Compound, Symmetry, Case, experimental value, Functional, Remark, Result
ZnPbCs2O4, I-4, -, -, r2SCAN, -, energy above the convex hull 48 meV/atom; crystal binding energy relative to isolated atoms 3.50 eV/atom; mass per unit volume 6.19 g cm⁻³; SOC-corrected formation energy -1.353 eV/atom
rutile tin(IV) oxide, P42/mnm, "+3.6% uniaxial strain along [001], other dimensions held", "unstrained SnO2 (rutile, P42/mnm): band gap 3.8 eV (powder, UV-vis-NIR diffuse reflectance)", mBEEF, -, calculated E_g^dir 1.162 eV
NbCr3S8, R-3m, -, -, r2SCAN, -, plasma frequency ω_p 1.45 eV; rms electron group velocity at E_F 1.60 ×10⁵ m/s; resistivity–mean free path product (ρλ) 43.5 ×10⁻¹⁶ Ω m²; lowest free-carrier plasma energy 1.41 eV; max. plasma freq. 1.47 eV; electrical resistivity times electron mean free path (ρ·λ) for transport along the best axis 40.4 ×10⁻¹⁶ Ω m²
Y6CN2, C2/m, "neutral N vacancy, N-rich", -, r²SCAN+rVV10, -, formation energy 4.32 eV
Cd(NO3)(OH)·H2O, Pbca, -, -, r²SCAN+rVV10, -, in-plane electron mass 4.0 m_e; m*_DOS (electrons) 4.6 m_e; effective density of states in the conduction band at room temperature 2.4e+20 cm^-3; energy separation to the next conduction band 0.00 eV; hole mass 5.5 m_e; in-plane effective mass of holes 4.1 m_e
ordered MgSn0.5Si0.5P2, I-4, -, -, r2SCAN, -, 298 K rms displacement ⟨u_c²⟩^(1/2) of magnesium atoms 0.114 Å; root-mean-square displacement of magnesium perpendicular to the c axis at 298 K 0.104 Å; 298 K rms displacement ⟨u_c²⟩^(1/2) of tin atoms 0.089 Å; root-mean-square displacement of tin perpendicular to the c axis at 298 K 0.091 Å; 298 K rms displacement ⟨u_c²⟩^(1/2) of silicon atoms 0.084 Å; root-mean-square displacement of silicon perpendicular to the c axis at 298 K 0.086 Å
Sc2TiO5, Pnma, -, -, r2SCAN, -, avg. on-site spring constant k of Sc 215 N/m; avg. on-site spring constant k of Ti 413 N/m; avg. on-site spring constant k of O 209 N/m
MnSb2O6, P321, -, "saturation moment per atom 0.5444 μB (trigonal chiral layered, powder, in a saturating field, 2.4 K, pulsed-field magnetisation)", r²SCAN+U, -, total magnetic moment per atom 0.19 μ_B/atom
ErK3Cl6, P21/c, -, -, r²SCAN+rVV10, 4f levels left out, energy above the convex hull 3 meV/atom; mass per unit volume 2.89 g cm⁻³
Cd2Ba, Imma, "rubidium-on-barium substitution (Rb_Ba), 1 in 8", -, HSE06, -, substitution energy E_sub 1.12 eV
LaAg2InO4, P-3m1, -, -, LDA, -, calculated E_g^dir 1.118 eV
zirconium disilicide, C2/c, "tungsten-on-zirconium substitution (W_Zr), 1 in 10", -, r2SCAN, -, "near-Fermi-level density of states (DOS, window half-width ≈ 0.4 eV) 0.316 states/eV per atom"
Cu2ScCaSi2, P-3m1, -, -, r2SCAN, -, "L* (CIELAB colour) 77; a* 0.00; CIELAB b* (+ yellow, − blue) 10; C* 10"
Pb3HgS2Te2, P3m1, -, -, PBEsol, -, lowest Γ-point phonon frequency excluding acoustic modes (imaginary reported as negative) 16.16 cm-1
ZrNiAl, P-62m, -, -, r2SCAN, -, "absorption cross section per particle volume (C_abs/V) for a small sphere immersed in water, 400 to 700 nm 12 μm²/μm³; absorption cross section per particle volume (C_abs/V) for a small sphere immersed in water, 700 to 1350 nm 3.4 μm²/μm³"
InYS2, R3m, negative charge carriers (e⁻), -, HSE06 with spin–orbit coupling, -, "S (300 K, doping 1e+18 cm⁻³) -570 uV/K; S (300 K, doping 1e+19 cm⁻³) -374 uV/K; S (300 K, doping 1e+20 cm⁻³) -200 uV/K; S (300 K, doping 1e+21 cm⁻³) -98 uV/K"